Computed values

## NaPbVO5 (space group C2/c)
r2SCAN+SOC results
bandgap (r2SCAN, SOC included): 1.88 eV

## Bi2W4Se5S3Br3Cl3 (space group P3), (0001) surface
DFT (r2SCAN) results
E_surf: 0.0 J m-2

## Ba2Ta2O7 (space group #63)
DFT (r2SCAN) results
phonon frequency ω of the mode with the highest Raman intensity: 799 cm-1
area % of the strongest Raman peak: 24
scattering efficiency of the most intense Raman band: 330 ×10⁻⁹ per cm per sr
Raman scattering efficiency integrated over the whole spectrum: 1400 ×10⁻⁹ per cm per sr
average electronic permittivity εel: 4.32

## SrCoTeO6 (space group C2)
r2SCAN+U results
mean Bader atomic volume of strontium: 17.6 Å3
mean Bader atomic volume of cobalt: 6.7 Å3
mean Bader atomic volume of tellurium: 8.6 Å3
mean Bader atomic volume of oxygen: 14.4 Å3

## KSr2PuCl8 (space group #10)
hybrid DFT (HSE06) results
theoretical VBM–CBM gap: 3.7 eV

## CeIrSi3 (space group #107)
DFT (r2SCAN) results
elastic tensor component C11: 222 GPa
elastic tensor component C12: 70.0 GPa
elastic tensor component C13: 84.2 GPa
elastic tensor component C33: 244 GPa
elastic tensor component C44: 68.7 GPa
elastic tensor component C66: 68.8 GPa

## Ba2AgSbO6 (space group #87)
DFT (PBEsol) results
formation energy from the elements: -1.8 eV atom⁻¹

## K3VO2(SO4)2 (space group #4)
r2SCAN shifted to the HSE06 gap results
index of refraction along b at a wavelength of 589 nm: 1.60
refractive index (589 nm, 10° from c): 1.60
index of refraction at 589 nm approximately perpendicular to the bc-plane: 1.68

## CaNiO(AsO4) (space group P212121)
r2SCAN+U results
2p-projected electron count per O site in the occupied bands: 5.0
mean energy of the filled oxygen 2p states measured from the valence band edge: -3.32 eV

## Ca2SiS4 (space group #70)
DFT (r2SCAN) results
shear modulus G: 21.6 GPa
E: 56.7 GPa
Poisson's ratio (μ): 0.31
density: 2.32 g/cc
incompressibility K: 50.5 GPa
AU: 0.47

## Pb3CdS4 (space group #166)
DFT-LDA results
remark: doubtful
CBM effective mass: 0.23 mₑ

## Fe3Ni2 (space group #139)
DFT-LDA results
net magnetization: 1.6 μ_B/atom
experiment: Fe0.6Ni0.4 (alloy, Fm-3m): saturation moment per atom 1.78 μB (magnetisation)

## FeSi2 (space group #64), at 600 K
DFT (r2SCAN) results
κL along a: 13 W/m-K
lattice thermal conductivity κl in the b direction: 13 W/m-K
κ_lat (c axis): 13 W/m-K

## LaIr3Pt2 (space group #191), K_La, 1 in 6
DFT (r2SCAN) results
a-axis lattice constant: 5.366 angstrom
c lattice constant: 4.340 angstrom
⟨d⟩ from the doped site to its 18 NNs: 3.334 angstrom
relative change in volume per atom: -0.124 %

## ordered Cs3In0.5Ga0.5Sb2 (space group #11)
DFT (r2SCAN) results
shear modulus G: 4 GPa
E: 11 GPa

## MgCo (space group Fd-3m)
DFT (r2SCAN) results
3d-projected electron count per Co site in the occupied bands: 7.9
barycentre of the filled part of the Co 3d band referenced to the Fermi energy: -2.60 eV